Simulation summary

formula & symmetry & case & method & remark & result & observed \\
\hline
LaO2SSc & P4mm, no. 99 & - & r²SCAN & - & E_hull 29 meV atom⁻¹; cohesive energy Ec 6.72 eV atom⁻¹; crystallographic density Dx 4.48 g cm⁻³ & - \\
CsKTlCl3 & P21/m & - & r2SCAN+rVV10 shifted to the HSE06 gap & - & E_onset (direct absorption, α = 1/μm) 4.30 eV; theoretical absorption onset energy minus bandgap 0.03 eV; E_onset (direct absorption, α = 10/μm) 4.32 eV; absorption coefficient at 589 nm from direct transitions 0.00 per μm; photovoltaic efficiency limit of a 0.5 μm film from direct optical transitions 0.0 % & - \\
BaO3Zr & I4/mcm, no. 140 & under +4.5% shear between [100] and [001] & r²SCAN & - & theoretical band gap Eg 3.56 eV & unstrained BaO3Zr (Pm-3m): band gap 4.93 eV (powder, diffuse reflectance) \\
Sr2Al3Si & R-3m & - & r²SCAN & - & real part of the relative permittivity at 633 nm -8.6; imaginary relative permittivity (2nk) at 633 nm 22 & - \\
AgCoSc4 & F-43m, no. 216 & - & r²SCAN & - & average volume of scandium atoms by Bader partitioning 14.4 Å3; average volume of cobalt atoms by Bader partitioning 29.6 Å3; average volume of silver atoms by Bader partitioning 29.1 Å3 & - \\
GdTi0.5Al0.5O3 & Pnma, no. 62 & random mixed crystal & r2SCAN+U & - & average magnitude of the local Gd spin moment (atomic spheres) 6.84 μB; average magnitude of the local Ti spin moment (atomic spheres) 0.65 μB & - \\
Au4In3Ge & Pmm2 & - & r²SCAN & - & gold 5d density of states at the Fermi energy per eV per gold atom 0.071; indium 5s density of states at the Fermi energy per eV per indium atom 0.10; indium 5p density of states at the Fermi energy per eV per indium atom 0.28; germanium 4s density of states at the Fermi energy per eV per germanium atom 0.066; germanium 4p density of states at the Fermi energy per eV per germanium atom 0.47 & - \\
HfPdPtRh & Pmmm, no. 47 & - & r²SCAN & - & average volume of hafnium atoms by Bader partitioning 11.8 Å3; average volume of rhodium atoms by Bader partitioning 16.2 Å3; average volume of palladium atoms by Bader partitioning 15.7 Å3; average volume of platinum atoms by Bader partitioning 18.6 Å3 & - \\
In2O3 & - & interstitial Au (Au(i)) diffusion, bixbyite, 1+ charge state & RPA+ on r2SCAN's orbitals & this method missed its lab check & energy barrier for migration in three dimensions 0.99 eV & - \\
AsNb3P3Ta & Cm, no. 8 & -4.5% biaxial strain parallel to (001) & PET-MAD-S 1.6 (machine-learned potential) & - & E(ε) − E(0) 65.75 meV atom⁻¹; avg. in-plane stress (+ = tension) -15.46 GPa & - \\
Al2B4As5P & Cm & - & MS-PBEl & doubtful: it includes the strain energy of another functional's geometry & formation enthalpy -0.06 eV atom⁻¹ & - \\
Imma NiFe2O4 (100) [spinel (110)]/Fd-3m CoAl2O4 (110) stack & - & - & r2SCAN+rVV10 with HSE06 band edges & - & Ev(NiFe2O4) - Ev(CoAl2O4) 0.00 eV; Ec(NiFe2O4) - Ec(CoAl2O4) -2.57 eV & - \\